Experimental results

Experiment gives CuBr (F-43m, Z = 4, neutron diffraction) a cell volume of 184 Å³.
Experiment gives NH11ReB10C4O3Cl (P1, Z = 2, 110 K, diffraction) a cell volume of 687 Å³.
Experiments find that H6C5S4 (C2/c, 120 atoms per cell, 293 K, diffraction) has a cell volume of 1640 Å³.
Experiment gives AlN (zincblende, F-43m, Z = 4) a cell volume of 84 Å³.
Experiment gives C3S4 (P-421c, 56 atoms per cell, 293 K, diffraction) a cell volume of 1090 Å³.
Experiments find that CsCaP3O9 (Pnma, 56 atoms per cell, 293 K, diffraction) has a cell volume of 951 Å³.
Experiments find that VPPbO6 (Pnma, Z = 12, 293 K, diffraction) has a cell volume of 1480 Å³.
Experiment gives EuNi5 (P6/mmm, Z = 1, diffraction) a cell volume of 82 Å³.